Computed values

compound, symmetry, case, measured, functional, remark, result
InGa2NSb2, "I-4m2, #119", -, -, PET-MAD-S 1.6 (machine-learned potential), -, c11 58.98 GPa; c12 66.21 GPa; c13 56.37 GPa; c33 86.39 GPa; c44 9.07 GPa
LaAu2B2, "I4/mmm, #139", -, -, PET-OMat-S (machine-learned potential), doubtful: the cell is unstable against strain in DFT, c11 -158.8 GPa; c12 432.5 GPa; c13 102.7 GPa; c33 194.7 GPa; c44 46.75 GPa
LiSnP, "P4/nmm, #129", -, -, MACE-MPA-0 (machine-learned potential), doubtful: the cell is unstable against strain in DFT, c11 29.93 GPa; c12 43.40 GPa; c13 22.60 GPa; c33 61.85 GPa; c44 10.29 GPa
hexagonal graphite (carbon), -, (0001) in-plane biaxial strain of -1.2%, "unstrained C (graphite, P63/mmc): C11 = 1060 GPa (velocity of sound), C12 = 180 GPa (300 K), C13 = 0 GPa (single crystal, inelastic x-ray scattering), C33 = 36.5 GPa (velocity of sound), C44 = 4.5 GPa", rev-vdW-DF2, -, c11 1149 GPa; c12 239.2 GPa; c13 3.53 GPa; c33 43.58 GPa; c44 -2.61 GPa; E_strain 10.78 meV/atom